{"formula": "MoFeP2", "sg": "P63/mmc", "xc": "r2SCAN", "atomic volume [Å3/atom]": 13.4}
{"formula": "Cd2STe", "sg": "P-4m2", "case": "+1.5% biaxial strain in the (001) plane", "xc": "PBE", "atomic volume [Å3/atom]": 31.6}
{"formula": "HfTe6Cl6", "sg": "Pbcm, orthorhombic", "xc": "r2SCAN+rVV10", "atomic volume [Å3/atom]": 30.3, "observed": "volume 30.30 Å³/atom (diffraction)"}
{"formula": "ZrTaS3", "sg": "P-31m, trigonal", "xc": "PBE", "atomic volume [Å3/atom]": 20.4}